Q: What does SOGGA11 give for orthorhombic MgTeMoO6 (space group P21212, #18)?
A: The theoretical E_gap is 3.1 eV.

Task: estimate the DFT (r2SCAN) result for monoclinic Y5Al (space group C2/m, #12).
Answer: elastic modulus c46 -3.6 GPa

Q: What does DFT (r2SCAN) give for tetragonal Nb2Fe5GeB2 (space group P4/mbm, #127)?
A: The n(Nb 4d) per atom summed over filled states is 4.2, the normalized first moment of the occupied Nb 4d projected density of states about EF is -3.01 eV, the n(Fe 3d) per atom summed over filled states is 6.9, the normalized first moment of the occupied Fe 3d projected density of states about EF is -2.20 eV, the n(Ge 4s) per atom summed over filled states is 1.4 and the normalized first moment of the occupied Ge 4s projected density of states about EF is -9.91 eV.

Q: What does AMSET (on r2SCAN's bands) give for orthorhombic CsPbCl3 (space group Pnma) (wavelength: 430, thickness: 500, diameter: 20, bias: 1.2, gap: HSE06, bands: semilocal)?
A: The photodiode electron mobility μn is 25.2 cm2/V·s and the μp in the photodiode is 28.3 cm2/V·s.

Task: estimate the DFT (r2SCAN) result for monoclinic TiO(SeO4) (space group C2/c, #15).
Answer: modulus of elasticity in shear 40.0 GPa, E 98.6 GPa, Poisson's coefficient ν 0.23, theoretical density 3.73 g/cm3, modulus of hydrostatic compression 48.1 GPa and universal anisotropy index A^U 1.9

Task: estimate the r2SCAN+rVV10 shifted to the HSE06 gap result for tetragonal NaBaAgSnSe4 (space group I-4, #82).
Answer: theoretical blueshift of the absorption onset from the bandgap 0.63 eV, optical absorption edge at 10 μm⁻¹ (direct transitions only) 2.69 eV, direct optical absorption coefficient α at λ = 589 nm 0.00 per μm and ideal solar conversion efficiency of a 0.5 micron thick PV cell without phonon-assisted absorption 11.3 %

Q: What does DFT (r2SCAN) give for a dilute C_B center in β-WB (space group Cmcm, #63) (remark: with a chemical potential of -0.66 eV for the replaced atom)?
A: The dissolution energy from the elemental solute is 2.38 eV.

Q: What does r2SCAN+rVV10 give for non-crystalline La–Al–Ta–O (21.6 at.% La, 15.7 at.% Al, 2 at.% Ta and 60.8 at.% O) (remark: a learned potential made the glass)?
A: The ion-clamped dielectric constant is 3.70 and the static permittivity εs is 19.8.

Task: estimate the r2SCAN+DMFT at 600 K with J = 0.38 eV and a fixed double counting result for NbMnP (space group Pnma) (j: 0.38, double counting: fixed, bands: r2scan, kelvin: 600).
Answer: magnetic-ion share of the DMFT DOS at the gap edge where that share is smaller (0 if gapless or if a wide band sets the gap) 0.00 %

Task: estimate the DFT (r2SCAN) result for Mg5Au4Zn2 (space group C2/m).
Answer: worst-axis resistivity scaling figure of merit ρ0 × λ 16.5 ×10⁻¹⁶ Ω m²

Task: estimate the DFT (r2SCAN) result for tetragonal Y2ScInN (space group P4/mmm, #123).
Answer: bulk modulus 97 GPa

Task: estimate the HSE06 + SOC result for orthorhombic Ba2MgSbAs (space group Cmc21, #36).
Answer: Seebeck coefficient S (undoped, DOS scattering, 600 K) -620 μV K⁻¹ and Seebeck coefficient S (undoped, DOS scattering, 900 K) -493 μV K⁻¹

Q: What does DFT (r2SCAN) give for monoclinic Ca6SeS5 (space group C2/m, #12)?
A: The modulus of elasticity in shear is 41.8 GPa, the E is 102 GPa, the Poisson's coefficient ν is 0.22, the theoretical density is 2.81 g/cm3, the modulus of hydrostatic compression is 59.6 GPa and the universal anisotropy index A^U is 0.24.

Task: estimate the PBEsol+D3(BJ) result for tetragonal AgInTe2 (space group I-42d, #122) (+2.25% uniaxial strain along [110]).
Answer: atomic volume 32 Å3/atom
In the lab, unstrained AgInTe2 (I-42d) shows a volume of 33.02 Å³/atom (diffraction).

Task: estimate the r2SCAN+rVV10 with HSE06 band edges result for a F_Te center in rhombohedral BiSiTe3 (space group R-3, #148) (in the growth that favours it most) (remark: further charges may be stable).
Answer: E_form at the VBM (q = +1) 0.75 eV and E_form at the VBM (q = -1) 2.93 eV

Q: What does DFT (r2SCAN) give for triclinic Gd2Cu(SO4)2(TeO3)2 (space group P-1, #2)?
A: The magnetic moment is 0.0 Bohr magnetons per atom.

Q: What does r2SCAN+rVV10 give for monoclinic LiTl2SnBr6 (space group P21/c, #14)?
A: The magnitude of the Sn spin magnetic moment with spin-orbit coupling is 0.21 Bohr magnetons.

Q: What does r2SCAN+rVV10 give for C6H20FeN14O8 (space group P-1)?
A: The local magnetic moment on Fe is 3.51 Bohr magnetons.

Q: What does r2SCAN+rVV10 give for AlGaN2 (100) [wurtzite (11-20)] with a SrHg (110) overlayer (remark: this method failed a lab check: work of separation)?
A: The W_sep is 1.33 J/m².

Q: What does hybrid DFT (HSE06) give for rhombohedral NaBiSe2 (space group R-3m, #166)?
A: The atomic volume is 27 Å3/atom.

Q: What does TM give for tetragonal SrMg2Pt4Si4 (space group I-42m, #121) (at 5 GPa)?
A: The electronic density of states near the Fermi level (within about 0.4 eV) is 0.281 states/eV per atom.

Task: estimate the DFT (r2SCAN) result for trigonal SnP3O9 (space group P312, #149).
Answer: electron Fröhlich coupling constant 5.93, hole Fröhlich coupling constant 34.1 and mean longitudinal optical phonon energy 46 meV

Task: estimate the r2SCAN+rVV10 with HSE06 band edges result for the Cr (100)/CaO (100) contact (remark: this method failed a lab check: a barrier's change between two metals on one substrate).
Answer: ΦBn 1.96 eV and ΦBp 3.35 eV

Q: What does TASK give for rhombohedral Ag2HfI6 (space group R-3, #148) (remark: doubtful)?
A: The conduction-band effective mass is 1.08 m_e.